Q: What does DFT-r2SCAN give for chrome carbide (Cmcm, orthorhombic)?
A: The log moment slope with log volume is 3.09 and the hydrostatic bulk modulus is 233 GPa.
Experimentally, Cr3C2 (Pnma) has a bulk modulus of 319 GPa (polycrystal, ultrasonic interferometry).

Q: What does DFT-r2SCAN give for the yttrium scandium germanide Y2ScGe2 (P4/mbm, tetragonal)?
A: The log moment slope with log volume is 0.70 and the hydrostatic bulk modulus is 82.5 GPa.